Simulation summary

With r²SCAN+rVV10, we obtain for Li3LaTe3 in R-3, rhombohedral a phonon contribution to the entropy (T = 50 K) of 40.6 J/(mol K), a phonon contribution to the entropy (T = 100 K) of 99.4 J/(mol K), a phonon contribution to the entropy (T = 200 K) of 190.4 J/(mol K), a phonon contribution to the entropy (T = 298 K) of 252.7 J/(mol K), a phonon contribution to the entropy (T = 600 K) of 369.6 J/(mol K) and a phonon contribution to the entropy (T = 1000 K) of 457.8 J/(mol K).

With r2SCAN meta-GGA, we obtain for La2CuS4 in P21/c a phonon contribution to the entropy (T = 50 K) of 31.5 J/(mol K), a phonon contribution to the entropy (T = 100 K) of 86.8 J/(mol K), a phonon contribution to the entropy (T = 200 K) of 176.4 J/(mol K), a phonon contribution to the entropy (T = 298 K) of 238.7 J/(mol K), a phonon contribution to the entropy (T = 600 K) of 355.6 J/(mol K) and a phonon contribution to the entropy (T = 1000 K) of 443.8 J/(mol K).

With r2SCAN meta-GGA, we obtain for CaB4S7 in Pmn21 a phonon contribution to the entropy (T = 50 K) of 13 J/(mol K), a phonon contribution to the entropy (T = 100 K) of 52 J/(mol K), a phonon contribution to the entropy (T = 200 K) of 140 J/(mol K), a phonon contribution to the entropy (T = 298 K) of 218 J/(mol K), a phonon contribution to the entropy (T = 600 K) of 394 J/(mol K) and a phonon contribution to the entropy (T = 1000 K) of 538 J/(mol K).

Calculations on AgCrTeF2 in P4/mmm with r2SCAN meta-GGA yield a phonon contribution to the entropy (T = 50 K) of 26.0 J/(mol K), a phonon contribution to the entropy (T = 100 K) of 65.5 J/(mol K), a phonon contribution to the entropy (T = 200 K) of 127.5 J/(mol K), a phonon contribution to the entropy (T = 298 K) of 171.0 J/(mol K), a phonon contribution to the entropy (T = 600 K) of 254.0 J/(mol K) and a phonon contribution to the entropy (T = 1000 K) of 316.5 J/(mol K).

With r²SCAN+rVV10, we obtain for ordered Sn0.5Ge0.5Te in R3m, rhombohedral a phonon contribution to the entropy (T = 50 K) of 19.6 J/(mol K), a phonon contribution to the entropy (T = 100 K) of 44.0 J/(mol K), a phonon contribution to the entropy (T = 200 K) of 75.2 J/(mol K), a phonon contribution to the entropy (T = 298 K) of 94.6 J/(mol K), a phonon contribution to the entropy (T = 600 K) of 129.0 J/(mol K) and a phonon contribution to the entropy (T = 1000 K) of 154.4 J/(mol K).

With r2SCAN meta-GGA, we obtain for Ba3MgGeN4 in Pnna, orthorhombic a phonon contribution to the entropy (T = 50 K) of 30.6 J/(mol K), a phonon contribution to the entropy (T = 100 K) of 83.7 J/(mol K), a phonon contribution to the entropy (T = 200 K) of 174.6 J/(mol K), a phonon contribution to the entropy (T = 298 K) of 243.9 J/(mol K), a phonon contribution to the entropy (T = 600 K) of 385.2 J/(mol K) and a phonon contribution to the entropy (T = 1000 K) of 496.8 J/(mol K).

Calculations on brookite titanium dioxide (TiO2) in Pbca, orthorhombic with r2SCAN meta-GGA yield a phonon contribution to the entropy (T = 50 K) of 1.5 J/(mol K), a phonon contribution to the entropy (T = 100 K) of 8.4 J/(mol K), a phonon contribution to the entropy (T = 200 K) of 29.1 J/(mol K), a phonon contribution to the entropy (T = 298 K) of 48.6 J/(mol K), a phonon contribution to the entropy (T = 600 K) of 92.7 J/(mol K) and a phonon contribution to the entropy (T = 1000 K) of 128.7 J/(mol K). When TiO2 (Pbca) is measured, the standard entropy is 52.62 J/(mol K) (298.15 K, PPMS calorimetry).

Calculations on Ti3O3N2 in Cmc2_1, orthorhombic with r2SCAN meta-GGA yield a phonon contribution to the entropy (T = 50 K) of 4.0 J/(mol K), a phonon contribution to the entropy (T = 100 K) of 22.4 J/(mol K), a phonon contribution to the entropy (T = 200 K) of 76.0 J/(mol K), a phonon contribution to the entropy (T = 298 K) of 126.4 J/(mol K), a phonon contribution to the entropy (T = 600 K) of 242.4 J/(mol K) and a phonon contribution to the entropy (T = 1000 K) of 338.4 J/(mol K).

With r2SCAN meta-GGA, we obtain for RhSbO4 in P21/c a phonon contribution to the entropy (T = 50 K) of 3.6 J/(mol K), a phonon contribution to the entropy (T = 100 K) of 19.2 J/(mol K), a phonon contribution to the entropy (T = 200 K) of 60.6 J/(mol K), a phonon contribution to the entropy (T = 298 K) of 98.4 J/(mol K), a phonon contribution to the entropy (T = 600 K) of 184.8 J/(mol K) and a phonon contribution to the entropy (T = 1000 K) of 256.8 J/(mol K).

With r²SCAN+rVV10, we obtain for GaGeAsS in P3m1, trigonal a phonon contribution to the entropy (T = 50 K) of 16.0 J/(mol K), a phonon contribution to the entropy (T = 100 K) of 43.2 J/(mol K), a phonon contribution to the entropy (T = 200 K) of 91.6 J/(mol K), a phonon contribution to the entropy (T = 298 K) of 126.4 J/(mol K), a phonon contribution to the entropy (T = 600 K) of 192.8 J/(mol K) and a phonon contribution to the entropy (T = 1000 K) of 243.2 J/(mol K).

Calculations on CrZr3S8 in R-3m, rhombohedral with r²SCAN+rVV10 yield a phonon contribution to the entropy (T = 50 K) of 36 J/(mol K), a phonon contribution to the entropy (T = 100 K) of 106 J/(mol K), a phonon contribution to the entropy (T = 200 K) of 244 J/(mol K), a phonon contribution to the entropy (T = 298 K) of 347 J/(mol K), a phonon contribution to the entropy (T = 600 K) of 545 J/(mol K) and a phonon contribution to the entropy (T = 1000 K) of 695 J/(mol K).

Calculations on Si2BP in I-42d, tetragonal with r2SCAN meta-GGA yield a phonon contribution to the entropy (T = 50 K) of 1.2 J/(mol K), a phonon contribution to the entropy (T = 100 K) of 8.4 J/(mol K), a phonon contribution to the entropy (T = 200 K) of 32.8 J/(mol K), a phonon contribution to the entropy (T = 298 K) of 56.8 J/(mol K), a phonon contribution to the entropy (T = 600 K) of 114.0 J/(mol K) and a phonon contribution to the entropy (T = 1000 K) of 161.6 J/(mol K).

Calculations on durangite (NaAl(AsO4)F) with r2SCAN meta-GGA yield a phonon contribution to the entropy (T = 50 K) of 5.6 J/(mol K), a phonon contribution to the entropy (T = 100 K) of 27.2 J/(mol K), a phonon contribution to the entropy (T = 200 K) of 83.2 J/(mol K), a phonon contribution to the entropy (T = 298 K) of 134.4 J/(mol K), a phonon contribution to the entropy (T = 600 K) of 248.8 J/(mol K) and a phonon contribution to the entropy (T = 1000 K) of 344.8 J/(mol K).

With r2SCAN meta-GGA, we obtain for BaLaGaO4 in P2_12_12_1, orthorhombic a phonon contribution to the entropy (T = 50 K) of 16.8 J/(mol K), a phonon contribution to the entropy (T = 100 K) of 56.0 J/(mol K), a phonon contribution to the entropy (T = 200 K) of 127.4 J/(mol K), a phonon contribution to the entropy (T = 298 K) of 181.3 J/(mol K), a phonon contribution to the entropy (T = 600 K) of 291.9 J/(mol K) and a phonon contribution to the entropy (T = 1000 K) of 378.0 J/(mol K).

With r2SCAN meta-GGA, we obtain for KAl(CO3)2 in R-3 a phonon contribution to the entropy (T = 50 K) of 8 J/(mol K), a phonon contribution to the entropy (T = 100 K) of 34 J/(mol K), a phonon contribution to the entropy (T = 200 K) of 95 J/(mol K), a phonon contribution to the entropy (T = 298 K) of 147 J/(mol K), a phonon contribution to the entropy (T = 600 K) of 271 J/(mol K) and a phonon contribution to the entropy (T = 1000 K) of 382 J/(mol K).

Calculations on Nb2NiRuSn2 in I-42d, tetragonal with r2SCAN meta-GGA yield a phonon contribution to the entropy (T = 50 K) of 12.6 J/(mol K), a phonon contribution to the entropy (T = 100 K) of 54.0 J/(mol K), a phonon contribution to the entropy (T = 200 K) of 131.4 J/(mol K), a phonon contribution to the entropy (T = 298 K) of 185.4 J/(mol K), a phonon contribution to the entropy (T = 600 K) of 286.2 J/(mol K) and a phonon contribution to the entropy (T = 1000 K) of 361.8 J/(mol K).

Calculations on Cu2GaBS4 in I-4, tetragonal with r2SCAN meta-GGA yield a phonon contribution to the entropy (T = 50 K) of 16.8 J/(mol K), a phonon contribution to the entropy (T = 100 K) of 58.4 J/(mol K), a phonon contribution to the entropy (T = 200 K) of 137.6 J/(mol K), a phonon contribution to the entropy (T = 298 K) of 200.0 J/(mol K), a phonon contribution to the entropy (T = 600 K) of 326.4 J/(mol K) and a phonon contribution to the entropy (T = 1000 K) of 424.8 J/(mol K).

With r2SCAN meta-GGA, we obtain for Na2CrO4 in Cmcm a phonon contribution to the entropy (T = 50 K) of 18.2 J/(mol K), a phonon contribution to the entropy (T = 100 K) of 54.6 J/(mol K), a phonon contribution to the entropy (T = 200 K) of 119.0 J/(mol K), a phonon contribution to the entropy (T = 298 K) of 168.7 J/(mol K), a phonon contribution to the entropy (T = 600 K) of 271.6 J/(mol K) and a phonon contribution to the entropy (T = 1000 K) of 355.6 J/(mol K). Experiment gives it a standard entropy of 180 J/(mol K) (rhombic, 298 K).

Calculations on huntite-type lanthanum iron borate (LaFe3(BO3)4) with r²SCAN+U yield a phonon contribution to the entropy (T = 50 K) of 18 J/(mol K), a phonon contribution to the entropy (T = 100 K) of 70 J/(mol K), a phonon contribution to the entropy (T = 200 K) of 196 J/(mol K), a phonon contribution to the entropy (T = 298 K) of 308 J/(mol K), a phonon contribution to the entropy (T = 600 K) of 570 J/(mol K) and a phonon contribution to the entropy (T = 1000 K) of 800 J/(mol K).

Calculations on AgCd2GaSe4 in I-42m, tetragonal with r²SCAN+rVV10 yield a phonon contribution to the entropy (T = 50 K) of 67.2 J/(mol K), a phonon contribution to the entropy (T = 100 K) of 146.4 J/(mol K), a phonon contribution to the entropy (T = 200 K) of 261.6 J/(mol K), a phonon contribution to the entropy (T = 298 K) of 336.0 J/(mol K), a phonon contribution to the entropy (T = 600 K) of 472.8 J/(mol K) and a phonon contribution to the entropy (T = 1000 K) of 573.6 J/(mol K).

With r2SCAN meta-GGA, we obtain for barium tetrafluoroborate (Ba(BF4)2) in C2/m, monoclinic a phonon contribution to the entropy (T = 50 K) of 34 J/(mol K), a phonon contribution to the entropy (T = 100 K) of 94 J/(mol K), a phonon contribution to the entropy (T = 200 K) of 186 J/(mol K), a phonon contribution to the entropy (T = 298 K) of 255 J/(mol K), a phonon contribution to the entropy (T = 600 K) of 408 J/(mol K) and a phonon contribution to the entropy (T = 1000 K) of 537 J/(mol K).

Calculations on K3(CO3)F in R-3c, rhombohedral with r2SCAN meta-GGA yield a phonon contribution to the entropy (T = 50 K) of 23.2 J/(mol K), a phonon contribution to the entropy (T = 100 K) of 75.2 J/(mol K), a phonon contribution to the entropy (T = 200 K) of 159.2 J/(mol K), a phonon contribution to the entropy (T = 298 K) of 217.6 J/(mol K), a phonon contribution to the entropy (T = 600 K) of 334.4 J/(mol K) and a phonon contribution to the entropy (T = 1000 K) of 428.8 J/(mol K).

Calculations on TlAg2AsS4 in I222, orthorhombic with r2SCAN meta-GGA yield a phonon contribution to the entropy (T = 50 K) of 84.8 J/(mol K), a phonon contribution to the entropy (T = 100 K) of 162.4 J/(mol K), a phonon contribution to the entropy (T = 200 K) of 269.6 J/(mol K), a phonon contribution to the entropy (T = 298 K) of 341.6 J/(mol K), a phonon contribution to the entropy (T = 600 K) of 475.2 J/(mol K) and a phonon contribution to the entropy (T = 1000 K) of 576.0 J/(mol K).

With r2SCAN meta-GGA, we obtain for Pr3Si6N11 in P4bm, tetragonal a phonon contribution to the entropy (T = 50 K) of 14 J/(mol K), a phonon contribution to the entropy (T = 100 K) of 60 J/(mol K), a phonon contribution to the entropy (T = 200 K) of 170 J/(mol K), a phonon contribution to the entropy (T = 298 K) of 276 J/(mol K), a phonon contribution to the entropy (T = 600 K) of 538 J/(mol K) and a phonon contribution to the entropy (T = 1000 K) of 770 J/(mol K).